Q: What does r2SCAN+rVV10 give for AsSeCl (P3m1)?
A: The energy of formation is -0.45 eV per atom.

Task: estimate the HSE06 result for Si2HI (P2_1, No. 4).
Answer: calculated band gap 1.84 eV

Q: What does r2SCAN+U give for Ba3Fe2TeO9 (P6_3mc, No. 186) (at 300 K)?
A: The frequency below which heat is carried (50%) is 56 cm-1 and the frequency below which heat is carried (90%) is 185 cm-1.

Task: estimate the r2SCAN+D3(BJ) result for HfVS2Se2 (Pm).
Answer: energy of formation -1.29 eV per atom

Q: What does r2SCAN+U give for BaFe(AsO4)2 (C2, No. 5)?
A: The hole mass (at 4° from a) is 2.0 m_e, the hole mass (along b) is 7.9 m_e and the hole mass (at 4° from the normal to the ab plane) is 11 m_e.

Task: estimate the a constant relaxation time in r2SCAN with spin-orbit coupling result for HgCdIn4Se8 (F-43m, No. 216) (temperature: 300, doping: 20).
Answer: Seebeck coefficient with 10²⁰ holes per cm³ at 300 K from the bands alone 307 μV/K

Q: What does r2SCAN+rVV10 with HSE06 band edges give for I-42d ZnSnP2(101) on I-42d AgInS2(101), fit 2 (remark: this method missed its lab check)?
A: The valence offset (film less substrate) is 0.57 eV and the conduction offset (film less substrate) is 0.83 eV.

Q: What does r2SCAN give for ZnZrNb2O8 (P2, No. 3)?
A: The nearest neighbours (Nb–O) is 1.87 Å, the nearest neighbours (Zn–O) is 2.03 Å and the nearest neighbours (Zr–O) is 2.05 Å.

Task: estimate the r2SCAN+SOC result for CsTl2Sn2Cl7 (Imm2, No. 44).
Answer: r2SCAN gap with the coupling 2.26 eV

Task: estimate the r2SCAN result for LaRh3Sb2 (Pnma).
Answer: calculated band gap 0.00 eV

Task: estimate the r2SCAN+rVV10 result for CsLiSe (P4/nmm, No. 129).
Answer: electron mass (in the ab plane) 0.48 m_e

Task: estimate the vdW-DF3-opt2 result for niobium (Nb).
Answer: bulk modulus 179 GPa
Experiment gives it a bulk modulus of 174.9 GPa (polycrystal, ultrasonic interferometry).